| Compound | Space group | Case | Theory | Remark | Result | experiment |
|---|---|---|---|---|---|---|
| Al5Cu2Mn9 | P4/mmm, No. 123 | - | r2SCAN | the magnetic order is undecided | net magnetic moment μ 0.00 Bohr magnetons per atom | - |
| AlBN2 | P-4m2 | neutral Al vacancy, 32-atom cell, from the pure elements | r2SCAN | - | ΔEf 7.83 eV | - |
| CoZr2 | I4/mcm, No. 140 | - | HISS | - | atomic volume 18.3 Å^3/atom | volume 18.62 Å³/atom (diffraction) |
| Bi2STeH2 | P-3m1 | - | r2SCAN | - | D(E) averaged from about 0.2 eV below to about 0.2 eV above EF 0.048 states/eV per atom | - |
| Sb3SeY4 | Cmmm, No. 65 | - | r2SCAN+rVV10 | - | second-order elastic constant C44 31.0 GPa; second-order elastic constant C55 73.8 GPa; second-order elastic constant C66 30.4 GPa | - |
| AgBr4Rb2Tl | Cmcm, No. 63 | - | r2SCAN+rVV10 | - | mean atoms-in-molecules (AIM) basin volume for Rb 28.1 Å³; mean atoms-in-molecules (AIM) basin volume for Tl 34.9 Å³; mean atoms-in-molecules (AIM) basin volume for Ag 24.2 Å³; mean atoms-in-molecules (AIM) basin volume for Br 42.2 Å³ | - |
| Ag6ReF12 | R-3 | - | r2SCAN | - | N(EF) including spin-orbit coupling 0.36 per eV per atom | - |
| LaScSi | I4/mmm | - | r2SCAN, with independent particles | - | k_film(365 nm) 2.18; optical constant n of the film at a wavelength of 365 nm 2.32 | - |
| AsBeCs2PRb2 | R3m, No. 160 | +2.25% (0001) biaxial strain | r2SCAN | - | strain along the (0001) plane normal -0.933 % | - |
| α-Al(100)/chalcopyrite CuAlTe2(103), coincidence cell 4 | - | - | r2SCAN+rVV10 with HSE06 band edges | this method failed a lab check: a barrier's change between two metals on one substrate | n-type Schottky barrier height 1.39 eV; p-type Schottky barrier height 0.723 eV | - |
| Cs2CuF6Na | Fm-3m, No. 225 | - | r2SCAN | - | second-order elastic constant C11 61.9 GPa; second-order elastic constant C12 33.9 GPa; second-order elastic constant C44 27.1 GPa | - |
| InAl4Sb5 | Imm2 | - | r2SCAN+rVV10 shifted to the HSE06 gap | - | refractive index n along [100] at λ = 589 nm 3.87; index of refraction for b-polarized light (589 nm) 3.90; index of refraction for c-polarized light (589 nm) 3.89 | - |